DFT results

We ran DFT (LDA) on InAlN₂ (space group P3m1) (+0.75% biaxial strain in the (0001) plane) and found that its frequency of the lowest Γ-point optical mode (negative values denote imaginary frequencies) is 147.3 cm^-1. We ran r²SCAN+rVV10 on PbBi₂Te₂Se₂ (space group R3̄m) and found that its minimum optical vibrational frequency is 28 cm^-1 and its highest zone-centre vibrational frequency including the LO shift is 160 cm^-1. When Hg₂Sn₃S₈ (space group C2/m) is calculated with r²SCAN+rVV10, the Debye velocity vD is 2.05 km s⁻¹, the fastest elastic wave speed in any crystal direction is 4.84 km s⁻¹, the minimum acoustic velocity v_min over all propagation directions is 1.28 km s⁻¹, the polycrystalline acoustic impedance is 21.1 MRayl and the κ_min (Cahill, 300 K) is 0.51 W/(m·K). We ran r²SCAN+rVV10 on VReO₆ (space group P1) and found that its density is 5.47 g/cc and its cohesive energy of the solid is 5.76 eV/atom. We ran PBE0+D3(BJ)-ATM on BST50 (space group P4mm) (+1.6% biaxial strain in the (001) plane, other dimensions held) and found that its theoretical smallest direct gap is 4.041 eV. Experiment gives BaSrTi2O6 (alloy, Pm-3m) a smallest direct gap of 3.96 eV (film, optical transmittance). We ran DFT-PBEsol on wurtzite GaP (space group P63mc) and found that its average electron effective mass is 0.18 m₀. When GaP (F-43m) is measured, the electron mass is 0.25 m_e (n-type, cyclotron mass, B along [100], pulsed-field cyclotron resonance). We ran DFT-r2SCAN on GeSb₂O₆ (space group P312) and found that its formation energy is -1.51 eV/atom. We ran DFT-r2SCAN on lanthanum monoselenide (space group Fm3̄m) (on the lattice of LaSb) and found that its elastic stiffness coefficient c44 is 17.50 GPa, its Drude plasma energy ħω_p averaged over directions is 4.421 eV, its (ρλ)_avg over directions is 14.05 10⁻¹⁶ Ω m², its ν (Hill average) is 0.166, its isotropic aggregate VP is 3.077 km s⁻¹ and its transverse sound velocity vt of the polycrystalline aggregate is 1.947 km s⁻¹. We ran DFT (LDA) on SnSTe (space group P3̄m1) and found that its theoretical band gap Eg is 0.00 eV. When IrSi₃P₃ (space group Cm) is calculated with r²SCAN+rVV10, the density is 5.28 g/cc, the energy above the lowest-energy combination of other phases is -111 meV per atom and the cohesive energy of the solid is 5.20 eV/atom. When NaCuSnS₃ (space group Cmcm) is calculated with DFT-HSE06, the theoretical minimum direct energy gap is 0.49 eV. We ran DFT-r2SCAN on lanthanum zinc titanate (space group I4/m) and found that its density is 6.62 g/cc, its energy above the lowest-energy combination of other phases is 19 meV per atom and its cohesive energy of the solid is 6.36 eV/atom.